Simulation summary

## monoclinic Cs3AsTe3 (space group C2/m)
r2SCAN+rVV10 results
splitting of the top two valence bands: 0.20 eV

## ZrSeHI, two-dimensional (2D) nanosheet, bilayer, 180° twist, Se on top of I
HSEsol results
remark: doubtful
electron affinity χ: 2.41 eV

## cubic CuAl2S4 (space group Fd-3m)
r2SCAN results
modulus of rigidity (G): 34 GPa
Young's modulus of elasticity: 91 GPa

## tetragonal NbNi2Al (space group P4/mmm)
PBEsol results
lowest zone-centre optic mode frequency (negative when imaginary): 163.6 1/cm
phonon-limited basal-plane resistivity at 300 K: 9.952 uOhm cm
c-axis ρ_e-ph at 300 K: 15.27 uOhm cm
electron-phonon mass enhancement parameter λ: 0.346
electronic mean free path ℓ at 300 K: 8.076 nm
experiment: NbNi2Al (Fm-3m): electron–phonon coupling constant = 0.52 (by McMillan's formula, McMillan formula)

## hexagonal Pt2InSb (space group P-6m2)
HSE06 results
computed energy gap including spin-orbit interaction: 0.00 eV

## SrCo2Ge2 (space group I4/mmm), (101) surface, ending in Ge over Co
r2SCAN results
surface energy σ: 1.29 J/m^2

## monoclinic Rb3PaGe2Se6 (space group C2/m)
r2SCAN+rVV10 results
computed smallest valence-to-conduction band separation at the same k-point: 1.37 eV
computed energy gap including spin-orbit interaction: 1.17 eV

## orthorhombic Ba2ZnAl2 (space group Immm)
r2SCAN results
remark: elastically unstable
ρ: 4.04 g/cc

## orthorhombic Sr2Mn2O5 (space group Pbam)
r2SCAN+U results
percent expansion of the a axis for 1% volume expansion: 0.40
relative change in lattice constant b (%) for a volume expansion of 1%: 0.39
percent change in lattice parameter c per 1% change in volume: 0.21

## α-BaZn2As2, structure from r2SCAN relaxation
PBE0 results
computed band gap: 1.39 eV
experiment: BaZn2As2 (tetragonal ThCr2Si2-type (beta), I4/mmm): band gap = 0.23 eV (ceramic, four-probe dc conductivity)

## monoclinic AgHg2GaF8 (space group C2/m)
r2SCAN results
number of electrons in occupied 4d states per Ag atom: 9.9
centroid of the occupied Ag 4d PDOS (E_VBM = 0): -1.07 eV
number of electrons in occupied 5d states per Hg atom: 9.9
centroid of the occupied Hg 5d PDOS (E_VBM = 0): -5.52 eV
number of electrons in occupied 4s states per Ga atom: 0.4
centroid of the occupied Ga 4s PDOS (E_VBM = 0): -7.71 eV

## Ba2AuScO4 (space group P4/mmm)
r2SCAN results
computed smallest valence-to-conduction band separation at the same k-point: 2.29 eV
computed energy gap including spin-orbit interaction: 2.07 eV